NaTiVO4 (sodium titanium vanadium oxide) (P21) was studied in r2SCAN+U, where its cell volume per atom equals 10.3 A^3/atom.

AgSiBO4 (R-3m) was studied in r2SCAN+rVV10, where its theoretical density equals 4.40 g/cm3, its energy relative to the most stable decomposition products equals 67 meV per atom and its cohesive energy of the solid equals 5.89 eV per atom.

Within r²SCAN, BeTiO3 (Amm2) (remark: without LO-TO splitting) is found to have a top zone-centre optical mode of 865 1/cm.

ThRhGe (thorium rhodium germanide) (I41md) was studied in r2SCAN, harmonic, where its lowest zone-centre optical mode frequency calculated with r2SCAN (negative if imaginary) equals 51 1/cm, its highest optical phonon frequency at the Gamma point calculated with r2SCAN without LO/TO splitting equals 255 1/cm, its lowest cell-doubling phonon frequency (r2SCAN, negative if imaginary) equals 33 1/cm, its maximum phonon wavenumber at the r2SCAN level equals 255 1/cm, its average phonon frequency (r2SCAN) equals 118 1/cm and its upper edge divided by lower edge of the lowest-frequency gap in the r2SCAN phonon spectrum (set to 1 without a gap) equals 1.27.

CsNiO2 (cesium nickel oxide) (I-42d) was studied in r2SCAN+U, where its theoretical direct gap Eg^dir equals 1.80 eV.

NOF3 (Cc) was studied in r2SCAN+D4, where its enthalpy of formation equals -0.58 eV per atom.

Within r2SCAN+rVV10, H30Si14C6O25 (P1) is found to have an enthalpy of formation of -1.60 eV per atom.

Within DFT-LDA, ordered YSe0.5S0.5 (P4/mmm) is found to have a density of states N(E) averaged over approximately EF ± 0.4 eV of 0.428 states/eV per atom and an alloy formation enthalpy from the Fm-3m parent compounds YS and YSe of 25.05 meV per atom.

NbOF3 (Fmmm) was studied in r2SCAN+rVV10, where its net magnetization equals 0.00 μB/atom.

Within GGA-PBE, CaF2-type UN2 is found to have a theoretical energy gap of 0.71 eV.

RaRh2Ge2 (radium rhodium germanide) (I4/mmm) was studied in GGA-PBEsol, where its ρ(300 K) for 8 nm × 8 nm wire equals 26.2 micro-ohm cm.

Within HSE, Zr2CCl2 (P-3m1) is found to have a theoretical energy gap of 0.00 eV.

CoS2 (Pnnm) was studied in r²SCAN, where its net magnetization equals 0.33 μB/atom. In the lab, CoS2 (pyrite, Pa-3) shows a saturation moment per atom of 0.27 μB.

TlFe3Te3 (thallium iron telluride) (P63/m) was studied in r2SCAN+rVV10, where its enthalpy of formation equals -0.07 eV per atom.

Within r2SCAN+rVV10, LiVBr3 (lithium vanadium bromide) (R32) is found to have a net magnetization of 0.00 μB/atom.

Within MACE-MPA-0 (machine-learned potential), Ir2NiCoAl8 (C222) is found to have a bulk elastic modulus of 76 GPa.

TaVC2 (R3m) was studied in r²SCAN, where its electrical resistivity at 300 K equals 27.1 micro-ohm cm.

Within GGA-PBEsol, YGa6 intermetallic (Pm-3m) is found to have a cell volume per atom of 28.5 A^3/atom. When YGa6 (P4/nbm) is measured, the volume is 19.07 Å³/atom (diffraction).

Within DD-r2SCANH with spin-orbit coupling, LuPaO4 (P4/mmm) is found to have a theoretical energy gap of 4.40 eV.

Within r2SCAN+rVV10, NiMn2Se4 (nickel manganese selenide) (C2/m) is found to have a theoretical density of 6.15 g/cm3, a cohesive energy of the solid of 3.89 eV per atom and a density of states at the Fermi level of 0.314 per eV per atom.

Within r2SCAN+rVV10, Hf2Ge3Se (Cmcm) is found to have a theoretical density of 9.98 g/cm3, an energy relative to the most stable decomposition products of 4 meV per atom, a cohesive energy of the solid of 5.51 eV per atom and a density of states at the Fermi level of 0.19 per eV per atom.

Y3Pt5Al6 intermetallic (Immm) was studied in r²SCAN, where its theoretical density equals 9.40 g/cm3, its energy relative to the most stable decomposition products equals -13 meV per atom, its cohesive energy of the solid equals 5.65 eV per atom and its density of states at the Fermi level equals 0.42 per eV per atom.

Within a learned potential, quasi-harmonic to first order, on a structure that the potential relaxed and DFT didn't, Pd2Cu3Zn4In intermetallic (R-3m) is found to have an average linear thermal expansion coefficient at 300 K (machine-learning potential) of 17.1 ppm/°C, an average linear CTE (300–1000 K, MLIP) of 17.6 ppm/°C, a thermodynamic Grüneisen parameter at 300 K computed with a machine-learned interatomic potential of 2.30, a constant-volume temperature derivative of pressure at 300 K from a machine-learned force field of 6.53 MPa/K, a linear thermal expansion coefficient along the a axis at 300 K from a machine-learning potential of 17.5 ppm/°C and a linear thermal expansivity parallel to b at T = 300 K (machine-learned force field) of 17.5 ppm/°C.

Within r2SCAN+rVV10, HfSn2S6 (hafnium tin sulfide) (P-31m) is found to have an E_exfol of 15.6 meV/Å^2.